Computed values

Ge2HfTa3 (No. 99)
functional: PBE
V/N: 17.9 A^3/atom

wurtzite gallium(III) phosphide
functional: LDA
V/N: 19.7 A^3/atom
experiment: GaP (F-43m): volume = 20.24 Å³/atom (diffraction)

Li3Sb (Fm-3m)
functional: r2SCAN
V/N: 17.4 A^3/atom
experiment: volume = 17.75 Å³/atom (diffraction)

K2Li7Au (Amm2)
functional: r2SCAN
V/N: 29.1 A^3/atom

Li3As (trilithium arsenide) (No. 194)
functional: HSE06
V/N: 15.8 A^3/atom
experiment: volume = 16.27 Å³/atom (diffraction)

SrSn2Sb2 (R-3m)
functional: r2SCAN
V/N: 32.8 A^3/atom

PTeZr2 (No. 194), no spin
functional: r2SCAN
V/N: 21.6 A^3/atom

C2H8B6O9 (No. 152)
functional: r²SCAN+rVV10
V/N: 11.8 A^3/atom

chalcopyrite CuInSe2 (I-42d)
functional: SevenNet-l3i5+D3(BJ) (machine-learned potential)
V/N: 24.4 A^3/atom
experiment: volume = 24.29 Å³/atom (diffraction)

rhombohedral sodium azide
functional: LDA
V/N: 13.3 A^3/atom

K3AuO (potassium auride oxide) (No. 221), -1.5% biaxial strain in the (001) plane
functional: MACE-MPA-0+D3(BJ) (machine-learned potential)
V/N: 27.0 A^3/atom
experiment: unstrained K3AuO (Pm-3m): volume = 28.78 Å³/atom (diffraction)

LaWN3 (lanthanum tungsten nitride) (No. 12)
functional: r2SCAN
V/N: 19.5 A^3/atom

MgZn2-type Au2K
functional: r2SCAN
V/N: 22.8 A^3/atom
experiment: volume = 22.34 Å³/atom (diffraction)

PbGeTe2 (R-3m)
functional: r²SCAN+rVV10
V/N: 30.2 A^3/atom

B19 IrW (No. 51)
functional: PET-OMAD-S (machine-learned potential)
V/N: 14.7 A^3/atom
experiment: volume = 14.78 Å³/atom (diffraction)

fluorite-type AuGa2, at 2.5 GPa
functional: WC
V/N: 18.5 A^3/atom
experiment: AuGa2 (Fm-3m) at ambient pressure: volume = 18.57 Å³/atom (diffraction)